Computed values

We ran r2SCAN on hexagonal FeNi intermetallic in P6̄m2, #187 and found that its interband ε2 (3 eV) is 17 and its interband ε2 (5 eV) is 6.2. When a dilute O solute on N's site in Al8C3N4 in R-3m is calculated with r2SCAN, the heat of solution at saturation is 0.06 eV and the change of volume is 0.0 Å³ per solute atom. We ran HSE06+D3 on monoclinic thallium indium selenide (Tl₂In₂Se₃) in P2₁/c, #14 and found that its bulk modulus in HSE06 is 32 GPa, its shear modulus in HSE06 is 15 GPa, its Young's modulus in HSE06 is 38 GPa, its mean sound speed is 1.6 km/s and its shear modulus of the softest plane and direction is 7.6 GPa. We ran r2SCAN+rVV10 on monoclinic PdSO₃ in P2₁/m, #11 (at 300 K) and found that its frequency below which heat is carried in 100 nm grains (50%) is 66 cm-1 and its frequency below which heat is carried in 100 nm grains (90%) is 196 cm-1. When tetragonal barium zirconium selenide (Ba₃Zr₂Se₇) in I4/mmm, #139 is calculated with r2SCAN+rVV10, the elastic constant (C11) is 116 GPa, the elastic constant (C12) is 26.1 GPa, the elastic constant (C13) is 31.1 GPa, the elastic constant (C33) is 102 GPa, the elastic constant (C44) is 19.3 GPa and the elastic constant (C66) is 23.6 GPa. We ran r2SCAN on tetragonal barium iridium silicide (BaIr₄Si₄) in I4/m, #87 and found that its absorption of a small sphere in water (400 to 700 nm) is 16 μm²/μm³ and its absorption of a small sphere in water (700 to 1350 nm) is 4.4 μm²/μm³. When holes in Ba2CaTeO6 in Fm-3m is calculated with r2SCAN+SOC, the Seebeck coefficient at 300 K (doping 1e+18 per cm³) is 758 μV/K, the Seebeck coefficient at 300 K (doping 1e+19 per cm³) is 559 μV/K, the Seebeck coefficient at 300 K (doping 1e+20 per cm³) is 362 μV/K and the Seebeck coefficient at 300 K (doping 1e+21 per cm³) is 173 μV/K. We ran r2SCAN+rVV10 on triclinic potassium tantalum sulfide (K₄Ta₂S₁₁) in P1̄, #2 and found that its electron mass (at 11° from c) is 2.2 m_e, its electron mass (at 11° from [110]) is 4.0 m_e and its electron mass (at 30° from [1−11]) is 10 m_e. We ran HSE06 on monoclinic MnIn₂Cl₂F₂ in C2/m, #12 and found that its sizes of the largest moments within atomic spheres (Mn) is 4.20 μB. When the (001) surface of Sr4ScMoO8 in P2/m (ending in 2 O over 2 Sr, from the bulk band edges) is calculated with HSE06, the surface electron affinity is 1.88 eV. When monoclinic BeZn₄Se₄Te in Cm, #8 is calculated with r2SCAN, the formation energy is -0.77 eV per atom. We ran r2SCAN on δ′-Ti₂N (+2% biaxial strain in the (001) plane, other dimensions held) and found that its lowest optical phonon at the zone centre (negative if imaginary) is 210.8 cm⁻¹. We ran r2SCAN on a neutral fluorine vacancy defect in monoclinic copper magnesium fluoride (CuMgF₅) in C2/c, #15 (site 8f at 0.02 0.31 0.97, F-rich) and found that its unrelaxed formation energy is 2.93 eV and its change of net moment is 0.9 μB. When tetragonal CaMg₃Pd₄ intermetallic in P4/mmm, #123 is calculated with r2SCAN, the permittivity at 633 nm (ε1) is -8.2 and the permittivity at 633 nm (ε2) is 9.6. We ran r2SCAN+rVV10 on triclinic C₁₁H₁₅N₅O₃ in P1̄, #2 and found that its hole mass (at 3° from [101]) is 15 m_e. We ran r2SCAN+SOC on holes in monoclinic Ba₂GeTe₂S₂ in P2₁/m, #11 (remark: The undoped crystal's own electrons and holes change the coefficient by 10 μV/K or more up to 10¹⁸ per cm³ at 900 K, and the second set's often at heavier doping and lower temperature too. Those values hang on the gap, and on giving electrons and holes the same relaxation time. r2SCAN usually makes a gap too narrow. HSE06 gives these bands a gap of 1.49 eV) and found that its Seebeck coefficient at 300 K (doping 1e+18 per cm³) is 433 μV/K, its Seebeck coefficient at 300 K (doping 1e+19 per cm³) is 242 μV/K, its Seebeck coefficient at 300 K (doping 1e+20 per cm³) is 92 μV/K and its Seebeck coefficient at 300 K (doping 1e+21 per cm³) is 19 μV/K. We ran r2SCAN on La2Pt2In in Cmmm and found that its electrons per atom (filled shells, La 5d) is 2.1, its band centre from the Fermi level (filled shells, La 5d) is -2.74 eV, its electrons per atom (filled shells, La 4f) is 0.2, its band centre from the Fermi level (filled shells, La 4f) is -2.27 eV, its electrons per atom (filled shells, Pt 5d) is 8.9 and its band centre from the Fermi level (filled shells, Pt 5d) is -3.35 eV. When orthorhombic ReO₂Cl₃ in Pnnm, #58 is calculated with r2SCAN+rVV10, the energy above hull is 2 meV/atom, the cohesive energy is 4.11 eV/atom, the density is 4.38 g/cm³ and the formation energy with spin-orbit coupling is -1.155 eV/atom. We ran r2SCAN on trigonal CsRbTeF₆ in P3, #143 and found that its nearest neighbours (Te–F) is 1.97 Å, its nearest neighbours (Rb–F) is 2.86 Å and its nearest neighbours (Cs–F) is 2.98 Å. We ran r2SCAN on DyZnGa in P63/mmc and found that its states at the Fermi level per eV per atom of its element (Dy 5d) is 0.81, its states at the Fermi level per eV per atom of its element (Zn 3d) is 0.017, its states at the Fermi level per eV per atom of its element (Ga 4s) is 0.006 and its states at the Fermi level per eV per atom of its element (Ga 4p) is 0.23. We ran r2SCAN on BaY2F8 in C2/m and found that its rms displacement along one axis at 298 K (Ba) is 0.092 Å, its rms displacement along one axis at 298 K (Y) is 0.072 Å and its rms displacement along one axis at 298 K (F) is 0.107 Å. We ran LDA on tetragonal VAu intermetallic in P4/nmm, #129 and found that its net magnetic moment is 0.12 μB per atom. We ran PBEsol on the (101̄0) facet of hexagonal tantalum iron boride (TaFeB) in P6̄2m, #189 (10.2 Å film) and found that its mean distance to the nearest neighbour is 2.215 Å, its distance between the film's outermost nuclei is 9.148 Å and its shortest distance between two atoms is 2.104 Å. We ran HSE06 on orthorhombic Cd₅Hg₂S₆Se in Imm2, #44 and found that its formation energy is -0.63 eV per atom. When Pb2SnO6 in C2/m is calculated with r2SCAN, the volume is 14.0 Å³ per atom. When triclinic mercury manganese iodide (HgMnI₃) in P1̄, #2 is calculated with r2SCAN+U+rVV10, the Curie Weiss temperature is -96 K. We ran r2SCAN on orthorhombic CaAgGa₂ intermetallic in Cmcm, #63 and found that its calculated band gap is 0.00 eV. We ran HSE06 on monoclinic C₁₂H₁₉NO₂ in Cc, #9 and found that its calculated least direct gap is 6.35 eV and its calculated band gap with spin-orbit coupling is 6.35 eV. We ran r2SCAN+D3(BJ) on triclinic C₉H₆AuClN₃PS₃ in P1̄, #2 and found that its volume is 13.9 Å³ per atom. Measurements on C9H6AuClN3PS3 (P-1) find a volume of 14.03 Å³/atom (100 K, diffraction). We ran vdW-DF-C09 on ScIrAg6 in Fm-3m and found that its calculated band gap is 0.00 eV. When a neutral tantalum vacancy defect in cubic TaIr₇ intermetallic in Fm3̄m, #225 (32-atom cell, Ir-rich) is calculated with r2SCAN (remark: doubtful), the formation energy is 0.69 eV. We ran r2SCAN on tetragonal calcium copper silicide (CaCu₂Si₂) in I4/mmm, #139 and found that its plasma energy is 6.0 eV, its root mean square Fermi speed is 0.87 ×10⁶ m/s, its states of both spins at Fermi level is 0.29 per eV per atom, its electron phonon coupling lambda is 0.27, its transport electron phonon coupling is 0.28 and its phonon energy below which half of the transport coupling lies is 19 meV.